Calculated properties

tetragonal PdPt₄Cu [P4/mmm, No. 123] was studied in r2SCAN, where its elastic constant (C11) equals 368 GPa, its elastic constant (C12) equals 160 GPa, its elastic constant (C13) equals 200 GPa, its elastic constant (C33) equals 272 GPa, its elastic constant (C44) equals 78.3 GPa and its elastic constant (C66) equals 40.1 GPa. orthorhombic NaFeO₂ [Pna2₁, No. 33] (calculated at 300 K) was studied in r2SCAN+U, where its cubic forces at classical thermal displacements percent of harmonic equals 20, its four phonon percent of heat carrying phonons scattering equals 9 and its tunnelling percent of conductivity equals 5. rhombohedral Si₅GeSn₄ [R3m, No. 160] (1 GPa) was studied in r2SCAN, where its density of states within about 0.2 eV of the Fermi level equals 0.021 states/eV per atom. Within r2SCAN with HSE06 band edges, a C atom occupying an O lattice site in triclinic Cu₂WO₄ [P1̄, No. 2] (2i site at (0.13, 0.66, 0.6), under the growth conditions most favorable for the defect) is found to have a formation energy with Fermi level at valence band top (charge 0) of 5.30 eV, a formation energy with Fermi level at valence band top (charge -1) of 6.24 eV and a formation energy with Fermi level at valence band top (charge -2) of 7.98 eV. YAG (Y₃Al₅O₁₂) [Ia3̄d, No. 230] (calculated at 600 K) was studied in r2SCAN, where its median free path (heat carriers) equals 71 nm, its median speed (heat carriers) equals 4.7 km/s and its median lifetime (heat carriers) equals 11 ps. Within r2SCAN, In substituting for Sn in YScPd4Sn2 [R-3m] (1 in 8) is found to have a lattice constant a of 4.658 Å, a lattice constant c of 23.59 Å, a mean distance from the doped site to its 14 nearest neighbours of 3.066 Å and a change in volume per atom of -0.113 %. Within HSE06+SOC, n-type carriers in rhombohedral HfNi₃ [R3̄m, No. 166] is found to have a Seebeck coefficient at 600 K (doping 1e+18 per cm³) of -5 μV/K, a Seebeck coefficient at 600 K (doping 1e+19 per cm³) of -6 μV/K, a Seebeck coefficient at 600 K (doping 1e+20 per cm³) of -6 μV/K and a Seebeck coefficient at 600 K (doping 1e+21 per cm³) of -6 μV/K. hexagonal Ba₄SrGa₅Sn [P6̄m2, No. 187] was studied in r2SCAN, where its states at the Fermi level per eV per atom of its element (Ba 5d) equals 0.23, its states at the Fermi level per eV per atom of its element (Sr 4d) equals 0.27, its states at the Fermi level per eV per atom of its element (Ga 4s) equals 0.017, its states at the Fermi level per eV per atom of its element (Ga 4p) equals 0.29, its states at the Fermi level per eV per atom of its element (Sn 5s) equals 0.005 and its states at the Fermi level per eV per atom of its element (Sn 5p) equals 0.38. Within r2SCAN+SOC, Cd2GeCl6 [P-31m] is found to have a valence spin splitting of 0.00 meV, a valence spin splitting coefficient α of 0.00 eV Å, a conduction spin splitting of 0.00 meV and a conduction spin splitting coefficient α of 0.00 eV Å. monoclinic AgAsO₄ [C2/c, No. 15] was studied in r2SCAN, where its distance to the next valence band equals 0.04 eV. Within r2SCAN's bands fitted to HSE06's (with spin-orbit coupling), PoSe2 [P-3m1] (temperature: 300, bands: hse06, carriers: electrons, doping: 19) is found to have a band gap of the bands used, in HSE06 with spin-orbit coupling of 0.16 eV. a-Si₂₁.₈B₁₀.₄P₂.₄O₆₅.₃ was studied in r2SCAN (remark: a learned potential made the glass), where its static dielectric constant equals 3.811. Within r2SCAN, cubic Sc₁₁Ir₄ [Fm3̄m, No. 225] is found to have a calculated band gap of 0.00 eV. orthorhombic Co₂PdP [Cmcm, No. 63] was studied in r2SCAN, where its energy of formation equals -0.31 eV per atom. tetragonal Li₆MoN₄ [P4₂/nmc, No. 137] was studied in r2SCAN, where its mean Bader basin volume (Li) equals 3.1 Å³, its mean Bader basin volume (Mo) equals 12.1 Å³ and its mean Bader basin volume (N) equals 19.2 Å³. Within r2SCAN, monoclinic Pd₃Cu₂Au₂ [C2/m, No. 12] is found to have a unscreened plasma energy of free electrons of 5.38 eV, a least unscreened plasma energy over polarisations of 5.10 eV, a plasmonic quality −ε1/ε2 at 633 nm of 0.54, a sunlight absorbed by an opaque piece of 33 %, a daylight through a 10 nm film of 28 % and a width of hyperbolic range of 0.00 eV. HgIn2PbBr4 [C2/m] was studied in PBEsol, where its mean electron mass equals 0.30 electron masses. Within r2SCAN+DMFT at 600 K with a fixed double counting, paramagnetic, monoclinic Sc₃FeGe₃ [C2/m, No. 12] is found to have a paramagnet's gap by DMFT of 0.0 eV, a mass enhancement by DMFT of 1.30, an electronic heat capacity coefficient γ by DMFT, per formula unit of 10.5 mJ/(mol K²), a largest instantaneous local moment along one axis by DMFT of 1.87 μB and a paramagnet's largest lasting local moment along one axis by DMFT of 0.55 μB. monoclinic Zn₂(O₂)F₄ [C2/m, No. 12] was studied in HSE06, where its calculated least direct gap equals 5.05 eV. orthorhombic LaYBi [Cmcm, No. 63] was studied in r2SCAN+rVV10, where its site moments (La) equals 0.16 μB and its site moments (Y) equals 0.32 μB. Within r2SCAN, karrooite (MgTi2O5) [Cmcm] is found to have a mean linear thermal expansion at 300 K of 7.0 ppm/K, a mean linear thermal expansion from 300 to 1000 K of 8.7 ppm/K, a fully quasi harmonic thermal expansion at 300 K of 7.2 ppm/K, a mean Gruneisen parameter at 300 K of 1.35, a thermal pressure at 300 K of 3.6 MPa/K and a zero point swelling of 0.82 % of volume. In experiments on it, the linear thermal expansion coefficient is 10.2 10⁻⁶/K (pseudobrookite, 298 to 873 K, in situ neutron powder diffraction). orthorhombic Nb₃VCN₂ [Immm, No. 71] was studied in WC, where its density of states within about 0.2 eV of the Fermi level equals 0.550 states/eV per atom. rhombohedral MnIr₂Al₄ [R3̄m, No. 166] was studied in r2SCAN, where its elastic constant (C11) equals 310 GPa, its elastic constant (C12) equals 129 GPa, its elastic constant (C13) equals 85.3 GPa, its elastic constant (C33) equals 298 GPa, its elastic constant (C44) equals 72.9 GPa and its elastic constant (C14) equals -14.0 GPa. Within MACE-MPA-0 (machine-learned potential), tetragonal HfSc₂Ru₃ [P4/mmm, No. 123] is found to have an elastic constant C44 of 48.56 GPa, a Poisson's ratio (Hill average) of 0.295, a longitudinal speed of sound in a polycrystal of 5.166 km/s, a transverse speed of sound in a polycrystal of 2.783 km/s and an elastic Debye temperature of 361.3 K.